Computed values

IrNi3Ge4 (Pm); r2SCAN meta-GGA; number of electrons in occupied 3d states per Ni atom: 8.9; centroid of the occupied Ni 3d PDOS (EF = 0): -2.39 eV; number of electrons in occupied 5d states per Ir atom: 8.1; centroid of the occupied Ir 5d PDOS (EF = 0): -3.41 eV; number of electrons in occupied 4s states per Ge atom: 1.5; centroid of the occupied Ge 4s PDOS (EF = 0): -9.20 eV
MnBaPoO6 (P312); r2SCAN shifted to the HSE06 gap; ordinary refractive index at 589 nm: 2.27; RI at 589 nm (along c): 2.06
MgNiGe (Pnma), (100) surface, ending in half a plane of Mg over Ni, Ge, Ge, Ni, 2 Mg and Ni; r2SCAN meta-GGA; E_vac − EF: 3.29 eV
AlFeLiF6 (P42nm); r2SCAN+U; NN Al–F separation: 1.80 angstrom; NN Li–F separation: 1.99 angstrom; NN Fe–F separation: 2.02 angstrom
Mn3Li2F8 (P-1); r2SCAN+U; atomic volume: 11.7 Å³/atom
PdZnLa2O6 (P21/c), H at an interstitial site, in equilibrium with the phases into which the crystal would decompose; r2SCAN with HSE06 band edges; formation energy E_f of the defect with charge +1 for a Fermi level at the top of the valence band: -0.49 eV; formation energy E_f of the defect with charge 0 for a Fermi level at the top of the valence band: 1.86 eV; formation energy E_f of the defect with charge -1 for a Fermi level at the top of the valence band: 4.63 eV
Tl2AcNpSe4 (P2/m); r2SCAN+rVV10; E(VB) − E(VB−1) in the spin channel of the valence-band maximum: 0.22 eV
CuNiLa2Si4 (C2), As on the Si site (site 4 of 4), 1 in 16; DFT (PBEsol); electronic density of states near the Fermi level (within about 0.4 eV): 0.313 states/eV per atom
InPt2Pu2 (P4/mbm); r2SCAN meta-GGA; Vzz at the In nucleus: 7.25 ×10²¹ V/m²; asymmetry parameter η of the In EFG tensor: 0.21; absolute value of eQV_zz/h at the indium nucleus: 135 MHz; frequency of the uppermost In NQR line: 22.5 MHz
MgY2S4 (Pnma); r2SCAN meta-GGA; enthalpy of formation: -2.18 eV atom⁻¹
Sn0.256Ge0.744 (Fd-3m), random mixed crystal; r2SCAN meta-GGA; E_mix: 46.9 meV per atom; solid-solution interaction parameter W: 0.246 eV per shared site; crystallographic density Dx: 5.44 g/cm3; departure of the cell volume from Vegard's law (positive if larger): 0.4 %
Zn3MgO4 (Pmn21); r2SCAN meta-GGA; largest linear electro-optic coefficient: 3.42 pm/V; maximum electro-optic figure of merit n³r: 25.5 pm/V; maximum n³r/ε with ε along the applied field: 3.00 pm/V
La2FeCrO6 (P21/c), at 600 K; r2SCAN+U; lattice thermal conductivity κL in the a direction: 2.8 W/m·K; phonon thermal conductivity along b: 2.4 W/m·K; κph ∥ c: 2.5 W/m·K
Li2O2 (C2/m); HSE06 hybrid DFT; calculated Eg (direct): 5.12 eV; calculated band gap in the presence of spin-orbit coupling: 4.90 eV [measured: Li2O2 (P63/mmc): optical gap 3.0 eV (powder, 295 K, UV/Vis diffuse reflectance)]
Zr3MgO (Cmcm); AM05; electronic density of states near the Fermi level (within about 0.2 eV): 0.633 states/eV per atom
PtKCs2O2 (Pnnm); r2SCAN+rVV10; formation energy relative to the convex hull: 55 meV per atom; E_coh: 3.45 eV atom⁻¹; crystallographic density Dx: 5.87 g/cm3; formation energy with SOC: -1.061 eV atom⁻¹
Mn_Al or Mn_In at the In0.5Al0.5As/InP(001) interface, 1.43×10¹⁴ per cm²; HSE06 hybrid DFT; impurity segregation energy (interface minus bulk InP): -0.03 eV; impurity segregation energy (interface minus bulk In0.5Al0.5As): 0.04 eV; ΔE for solute transfer (bulk InP → bulk In0.5Al0.5As): -0.07 eV
α-Mg3As2, native Mg interstitial, in the growth that favours it most; r2SCAN with HSE06 band edges (remark: further charges may be stable); formation energy E_f of the defect with charge +2 for a Fermi level at the top of the valence band: -2.42 eV; formation energy E_f of the defect with charge +1 for a Fermi level at the top of the valence band: -0.51 eV; formation energy E_f of the defect with charge 0 for a Fermi level at the top of the valence band: 1.50 eV
CsNaZnCl4 (P21/m); r2SCAN+rVV10; electron band mass: 0.44 m_0
VB on GaAs(110); r2SCAN with HSE06 band edges (remark: this method failed its lab check); Ec − EF at the interface: 0.34 eV; EF − Ev at the interface: 0.89 eV
GaSe (Fm-3m); HSE06 hybrid DFT (remark: doubtful: it includes the strain energy of another functional's geometry); enthalpy of formation: -0.39 eV atom⁻¹ [measured: GaSe (phase not stated): formation enthalpy -161.2 kJ/mol, or -0.8354 eV/atom]
Heusler InPd2Sc (Fm-3m); r2SCAN meta-GGA; ΔSC: 0.058 meV; superconducting London penetration depth: 40 nm; SC coherence length (ξ): 1700 nm; Sommerfeld constant γ including the electron-phonon factor (1 + λ): 6.5 mJ/(K² mol of formula units); total DOS at the Fermi level (both spins): 0.48 per eV per atom; unscreened plasma energy ħω_pl: 5.9 eV
Al2BiLuO6 (P4/mmm); r2SCAN meta-GGA (remark: doubtful); hole effective mass (harmonic mean over directions): 1.020 m_0
ZrNa2TeS2 (C2/m); r2SCAN meta-GGA; formation energy relative to the convex hull: 36 meV per atom; E_coh: 4.16 eV atom⁻¹; crystallographic density Dx: 3.69 g/cm3; formation energy with SOC: -1.487 eV atom⁻¹
AlLiK2H6 (R-3m), Li vacancy; DD-RSH-CAM (remark: further charges may be stable); (-/+) thermodynamic transition level above the valence band edge: 2.60 eV; (-/+) thermodynamic transition level below the conduction band edge: 2.55 eV
Br (I4/mmm); PBEsol+D3(BJ); electronic density of states near the Fermi level (within about 0.2 eV): 0.403 states/eV per atom; average Fermi velocity: 13.32 10⁵ m/s; relative total energy (Cmce phase taken as zero): 120.6 meV per atom
Cr2Ti3Si3 (P63/mcm); r2SCAN meta-GGA; unscreened intraband plasma energy: 2.53 eV; minimum unscreened plasma energy over polarizations: 1.20 eV; first (lowest) plasmon energy: 19.63 eV; fraction of incident sunlight absorbed by an opaque specimen: 44 %; visible light transmittance of a 10 nm film: 19 %; hyperbolic bandwidth: 0.00 eV
tetragonal CaMoO4(001) deposited on monoclinic BiVO4(010); r2SCAN+rVV10; interfacial work of separation: 1.32 J m⁻²; shortest nearest-neighbour distance across the interface: 2.46 angstrom; interfacial dipole: -0.591 eV
Mn4La3SrO12 (Im-3m); r2SCAN+U; 450 nm reflectance: 5 %; 550 nm reflectance: 18 %; 633 nm reflectance: 23 %; 650 nm reflectance: 24 %
Si7Ge9 (P3m1), +2.4% uniaxial strain along [0001], other dimensions held; GW (G0W0 from r2SCAN); calculated Eg: 0.64 eV
SnGe5Pb2 (Pmm2), -2.25% uniaxial strain along [001], other dimensions held; HSE06 hybrid DFT; calculated Eg: 0.00 eV
Mg4Te3S (Pmm2); r2SCAN+rVV10; enthalpy of formation: -1.15 eV atom⁻¹